First-principles data

| crystal | space group | system | observed | functional | remark | result |
|---|---|---|---|---|---|---|
| Rb4La3CeSe8 | R-3m, No. 166 | at a temperature of 600 K | - | r2SCAN+rVV10 | - | frequency below which heat is carried in 100 nm grains (50%) 52 cm-1; frequency below which heat is carried in 100 nm grains (90%) 103 cm-1 |
| BaAg2Pa2O7 | Immm, No. 71 | - | - | HSE06 | - | computed least direct gap 2.88 eV; computed band gap with spin-orbit coupling 2.70 eV; computed least direct gap with spin-orbit coupling 2.70 eV |
| ZrPd2Au | I4/mmm, No. 139 | - | - | r²SCAN | - | states at Fermi level with spin-orbit coupling 0.33 per eV per atom |
| La2FeIr4Ge3 | P-4m2, No. 115 | - | - | r²SCAN | - | net moment 0.00 μB per atom |
| Ho5Au2Sb | I4/mcm, No. 140 | - | - | r²SCAN | - | resistivity times mean free path along worst axis 30.8 ×10⁻¹⁶ Ω m² |
| Si(SeO3)2 | P2_1/c, No. 14 | at a temperature of 600 K | - | r²SCAN | - | lattice thermal conductivity (a) 8.1 W/(m K); lattice thermal conductivity (b) 4.1 W/(m K); lattice thermal conductivity (c) 6.4 W/(m K) |
| Ca3Ni14Si | Cmmm | - | - | r²SCAN | - | bulk modulus 142 GPa |
| Mn7ZnN2 | P4/mmm | (100) surface, ending in Mn4N2 over Mn3Zn and, on the other side, ending in Mn3Zn over Mn4N2 | - | r²SCAN | - | mean surface energy 1.38 J/m²; mean tensile surface stress averaged over directions 0.9 N/m |
| FePt2Cu | Pmmm | - | - | r²SCAN | - | bulk modulus 219 GPa |
| Sc4AuC2P | P-6m2, No. 187 | - | - | r²SCAN | - | resistivity times mean free path along worst axis 597 ×10⁻¹⁶ Ω m² |
| TmMgSn | I4/mmm, No. 139 | holes | - | r2SCAN + spin-orbit coupling | The undoped crystal's own electrons and holes change the coefficient by 10 μV/K or more up to 10²⁰ per cm³ at 300 K, up to 10²¹ at 600 K and up to 10²¹ at 900 K, and the second set's often at heavier doping and lower temperature too. Those values hang on the overlap, and on giving electrons and holes the same relaxation time. r2SCAN can close a real gap. In the DFT code and without spin-orbit coupling, HSE06 gives these bands no gap | highest power factor over relaxation time (300 K) 0.56 ×10¹⁰ W/(m K² s); highest power factor over relaxation time (600 K) 0.68 ×10¹⁰ W/(m K² s); highest power factor over relaxation time (900 K) 0.94 ×10¹⁰ W/(m K² s) |
| Ba3Lu4O9 | R3, No. 146 | - | band gap = 5.64 eV (powder, diffuse reflectance) | HSE06 | - | computed smallest direct gap 4.998 eV |
| Mg4YSc3Ir2 | Amm2 | - | - | r²SCAN | - | lowest optical phonon at the zone centre (negative if imaginary) 88.64 cm⁻¹ |
| Y3Co4Ge4 | Immm | - | - | r²SCAN | - | volume 17.2 Å³ per atom |
| HfMo3CN3 | Amm2, No. 38 | - | - | HISS | - | computed band gap 0.00 eV |
| CoSn2(101) (I4/mcm) contact on NbRuSb(110) (F-43m) | - | - | - | r2SCAN+rVV10 with HSE06 band edges | this method failed a lab check: a barrier's change between two metals on one substrate | electron barrier 0.21 eV; hole barrier 0.79 eV |
| gruzdevite (Cu6Hg3Sb4S12) | - | - | - | r2SCAN shifted to the HSE06 gap | - | computed onset above band gap 0.03 eV; onset of direct absorption at 10 per μm 1.79 eV; direct absorption at 589 nm 20 per μm; efficiency of an ideal solar cell 0.5 μm thick by direct absorption 31.8 % |
| GeP(110) surface | P4_2/m, No. 84 | - | - | r²SCAN | - | surface ionization energy 5.66 eV |
| KFePuSe3 | P2_1/m, No. 11 | - | - | r2SCAN+rVV10 | - | sizes of spin moments (with spin-orbit coupling, Fe) 3.29 μB; sizes of spin moments (with spin-orbit coupling, Pu) 4.54 μB |
| NbPd2Ge3 | Pmc2_1, No. 26 | - | - | r²SCAN | - | states at the Fermi level 0.36 per eV per atom |
| ZnHPO4·H2O | P-1, No. 2 | element: O, site: O2 | - | the Bethe-Salpeter equation for an X-ray absorption spectrum (on r2SCAN's bands) | at one of O's 15 sites | cross-section at the first peak of the O K edge by the Bethe-Salpeter equation 2.96 Mb |
| CaPtPb2O6 | Cmmm, No. 65 | [100] axis strained uniaxially by +4.5% | - | MACE-MPA-0 (machine-learned potential) | - | lowest optical phonon at the zone centre (negative if imaginary) 49.68 cm⁻¹ |
| Ti4InAsN2 | P-6m2, No. 187 | - | - | r²SCAN | - | resistivity times mean free path along worst axis 25.3 ×10⁻¹⁶ Ω m² |
| Ta4NiGe | P4/mcc, No. 124 | - | - | r²SCAN | - | field gradient Vzz (Ta) 12.4 ×10²¹ V/m²; field gradient's asymmetry (Ta) 0.15; quadrupole coupling size (Ta) 952 MHz; highest NQR line (Ta) 203 MHz; field gradient Vzz (Ni) 7.67 ×10²¹ V/m²; field gradient's asymmetry (Ni) 0.00 |
| elpasolite Rb2KGaF6 | Fm-3m, No. 225 | - | - | HSE06 | - | electronic permittivity 2.00; refractive index 1.42; birefringence 0.000; reflectance below the gap 0.030; electronic polarisability 10.2 Å³ per formula unit |
| Fe7Co | I4/mmm, No. 139 | - | - | r²SCAN | - | magnetisation 2.55 T; spin polarisation at Fermi level -57 % |
| CrNi5 | P-62m, No. 189 | - | - | r²SCAN | - | mean interband ε2 from 800 to 2500 nm 69 |
| MgHfIrTl | F-43m, No. 216 | - | - | PBEsol+D3(BJ)-ATM | - | volume 17.3 Å³ per atom |
| CrCo4Ni | P4/mmm, No. 123 | - | - | r²SCAN | - | reflectance (450 nm) 62 %; reflectance (550 nm) 63 %; reflectance (633 nm) 67 %; reflectance (650 nm) 67 % |
| amorphous 74.2MgO–22Al2O3–3.8Sc2O3 (mol%) | - | - | - | r²SCAN | a learned potential made the glass | formation energy -2.954 eV/atom |
| Cu2Ti6O13 | C2/m, No. 12 | - | - | r2SCAN+U | - | bulk modulus 174 GPa |
| LaMn2SiC | Cmcm, No. 63 | - | - | r²SCAN | - | energy of formation -0.40 eV per atom |